DFT results

YAgF4 (space group P4/mmm), on the lattice of LaAgF4 | PBE0-1/3 | calculated energy band gap: 6.40 eV
C5H7N3O2S (space group P21/c) | r2SCAN+rVV10 | cell volume per atom: 9.9 Å³/atom [measured: volume = 10.78 Å³/atom (293 K, diffraction)]
La2Mg6Sn3 (space group P-62m) | DFT-r2SCAN | electron population outside the atomic regions per formula unit: 1.78
Ag6SeSF2 (space group P1) | r2SCAN+SOC (remark: The undoped crystal's own electrons and holes change the coefficient by 10 μV/K or more up to 10¹⁸ per cm³ at 600 K and up to 10¹⁹ at 900 K, and the second set's often at heavier doping and lower temperature too. Those values, of which some even have their sign reversed, hang on the gap, and on giving electrons and holes the same relaxation time. r2SCAN usually makes a gap too narrow. HSE06 gives these bands a gap of 1.28 eV) | intrinsic Seebeck coefficient along the direction of highest electrical conductivity at 600 K: -140 μV K⁻¹ | intrinsic Seebeck coefficient along the direction of highest electrical conductivity at 900 K: -162 μV K⁻¹ | S (undoped, second-best conducting axis, 600 K): -248 μV K⁻¹ | S (undoped, second-best conducting axis, 900 K): -213 μV K⁻¹ | S (undoped, third-best conducting axis, 600 K): -463 μV K⁻¹ | S (undoped, third-best conducting axis, 900 K): -282 μV K⁻¹